Simulation summary

When Mn2SnS4 (Cmmm) is calculated with r2SCAN, the vibrational free energy (50 K) is 35 meV/atom, the vibrational free energy (100 K) is 32 meV/atom, the vibrational free energy (200 K) is 15 meV/atom, the vibrational free energy (298 K) is -12 meV/atom, the vibrational free energy (600 K) is -137 meV/atom and the vibrational free energy (1000 K) is -362 meV/atom.
We ran vdW-DF2 on marcasite-type osmium diantimonide and found that its lattice constant a is 6.159 Å, its lattice constant b is 6.982 Å and its lattice constant c is 3.412 Å. In experiments on OsSb2 (Pnnm), a = 5.938, b = 6.696, c = 3.204 Å (298 K, diffraction, on the paper's own axes).
We ran r2SCAN+rVV10 on In5Bi2Te (Cm, no. 8) and found that its energy of formation is -0.09 eV/atom.
When SrYCuSe2S (Cmcm, no. 63) is calculated with r2SCAN, the field gradient Vzz (Sr) is 1.75 ×10²¹ V/m², the field gradient's asymmetry (Sr) is 0.79, the quadrupole coupling size (Sr) is 12.9 MHz, the highest NQR line (Sr) is 2.04 MHz, the field gradient Vzz (Y) is 0.56 ×10²¹ V/m² and the field gradient's asymmetry (Y) is 0.69.
When Mg5Se4Te (R3m, no. 160) is calculated with r2SCAN, the density is 3.402 g/cm³, the mean distance to the nearest neighbour is 2.589 Å, the lattice constant a is 4.270 Å, the lattice constant c is 52.40 Å and the mean distance from the Mg site to its 4 nearest neighbours is 2.619 Å.
We ran r2SCAN+rVV10 on a Pm-3m KMgF3 (100)/F-43m ZnS (110) junction and found that its work of separation is 0.313 J/m², its shortest distance across is 2.19 Å and its interface dipole is -0.836 eV.
We ran HISS on Zn2BiSbO6 (R-3, no. 148) and found that its lowest optical phonon at the zone centre (negative if imaginary) is -61.06 cm⁻¹.
When calcium aluminum pentahydride (P21/c, no. 14) is calculated with r2SCAN, the electron Frohlich coupling is 1.56, the electron polaron binding is 179 meV, the electron polaron mass is 1.1 m_e, the hole Frohlich coupling is 1.66, the hole polaron binding is 190 meV and the hole polaron mass is 1.2 m_e.
We ran r2SCAN+rVV10 with HSE06 band edges on monolayer MoSSe (S side down) supported on Fe (110) (remark: this method failed a lab check: a barrier's change between two contacts, against spectra) and found that its electron barrier is 0.64 eV and its hole barrier is 1.307 eV.
We ran r2SCAN on Y4Pd15Sb (P4/mmm, no. 123) and found that its interband ε2 (3 eV) is 20 and its interband ε2 (5 eV) is 9.8.
When NbPtCu (P-6m2) is calculated with r2SCAN, the energy of formation is -0.43 eV/atom.
We ran PBEsol on a neutral vacancy on the In sublattice (VIn) (12-fold site) in CaMnIn5 (P4/mmm, no. 123) (simulation box of 28 atoms) and found that its density of states within about 0.4 eV of the Fermi level is 0.536 states/eV per atom, its net spin moment of the cell is 0.000 μB and its largest spin moment on one atom is 3.187 μB.
We ran r2SCAN on Ba2MgZn (Fm-3m, no. 225) and found that its plasma frequency is 4.10 eV, its rms Fermi velocity is 5.72 ×10⁵ m/s and its resistivity times mean free path is 17.3 ×10⁻¹⁶ Ω m².
When monolayer Sb2Te3 supported on PdTe2 is calculated with r2SCAN+rVV10, the unrelaxed work of separation is 0.309 J/m², the spacing is 3.25 Å, the work function of the contact is 4.80 eV and the change of vacuum level on adding the sheet is -0.250 eV.
We ran r2SCAN+rVV10 on Tl (0001) deposited on rutile-structured TiO2 (101) and found that its spacing is 2.42 Å.
When AgMnH2Cl8 (C2/m, no. 12) is calculated with r2SCAN+U+rVV10, the energy above hull is 32 meV/atom and the density is 2.87 g/cm³.
We ran HSE06 + SOC on p-type carriers in Ge5As2Te8 (P-3m1, no. 164) and found that its Seebeck coefficient at 600 K (doping 1e+21 per cm³) is 56 μV/K.
We ran rVV10 on aluminum monosulfide (P63/mmc, no. 194) (under an applied pressure of 3 GPa) and found that its volume is 20.7 Å³/atom.
When Ag5Pd3 (C2/m, no. 12) is calculated with EAM (force field), the volume is 16.1 Å³/atom.
When ZnGaBi (F-43m, no. 216) is calculated with r2SCAN, the volume is 24.1 Å³/atom.
When Zr3Ta2C5 (R-3m, no. 166) is calculated with r2SCAN, the states at the Fermi level is 0.24 per eV per atom.
When KNaNb2O6 (Pm) is calculated with TASK, the calculated band gap is 2.89 eV.
When Li2TlHgF8 (I-4m2, no. 119) is calculated with r2SCAN, the largest spin moment within a sphere is 0.32 μB.
We ran r2SCAN+rVV10 with HSE06 band edges on AgCdInSe3 (Cm, no. 8) and found that its p type limit above valence band is 0.21 eV and its n type limit below conduction band is -0.22 eV.
We ran r2SCAN on Mg3GeTe4 (I-42m, no. 121) and found that its r2SCAN gap without the coupling is 1.26 eV.
When TiMn3 (C2/m, no. 12) is calculated with r2SCAN, the states at the Fermi level per eV per atom of its element (Ti 3d) is 0.72 and the states at the Fermi level per eV per atom of its element (Mn 3d) is 0.44.
We ran r2SCAN on SrRh2As2 (I4/mmm, no. 139) and found that its mean phonon frequency (Sr) is 97 cm-1, its mean phonon frequency (Rh) is 153 cm-1 and its mean phonon frequency (As) is 169 cm-1.
When Na2U2O7 (C2/m) is calculated with r2SCAN, the bulk over shear modulus is 1.85, the longitudinal sound speed is 4.32 km/s, the transverse sound speed is 2.42 km/s, the mean sound speed is 2.70 km/s, the Debye temperature is 328 K and the minimum lattice thermal conductivity is 0.85 W/(m K).
We ran r2SCAN on Ta5Ge3 (I4/mcm, no. 140) (T = 600 K) (remark: metallic, and in good metals electrons carry most of the heat; by r2SCAN, their part is 22 W/(m K) at 300 K; the lattice part leaves out scattering by electrons, so may be too high) and found that its lattice thermal conductivity (a) is 4.8 W/(m K), its lattice thermal conductivity (b) is 4.8 W/(m K) and its lattice thermal conductivity (c) is 3.8 W/(m K).
When MnP-type nickel monosilicide (Pnma, no. 62) is calculated with r2SCAN, the width of the hyperbolic range of photon energy is 0.00 eV, the chroma C* is 5, the lightness L* is 77, the redness a* is -4, the yellowness b* is 4 and the least plasma energy over polarisations is 4.96 eV.
When Pm-3m KMgF3(100) on P4/nmm BiOBr(001) is calculated with r2SCAN+rVV10, the work of separation is 0.321 J/m², the shortest distance across is 2.94 Å and the interface dipole is 0.516 eV.
We ran r2SCAN+U, with HSE06's ε∞ on TaMoO4 (I41md) and found that its highest vibration at Γ, with the longitudinal shift is 825 cm⁻¹.